1. Sm2ReO5 (P4/n, #85): r2SCAN meta-GGA ab-plane hole mass 3.5 mₑ, hole effective mass along [001] 1.8 mₑ
2. 69.5ZrO2–15.8SiO2–5.3Al2O3–9.5TiO2 glass (mol%): r2SCAN+rVV10 (remark: a learned potential made the glass) harmonic cV at 500 K 0.623 kJ/(kg K), harmonic cV at 600 K 0.648 kJ/(kg K)
3. bixbyite Lu2O3: LAK atomic volume 14.4 Å3/atom [expt.: volume 14.04 Å³/atom (diffraction)]
4. Cs3Bi2I6Cl3 (P-3m1, #164): optB86b-vdW atomic volume 41.7 Å3/atom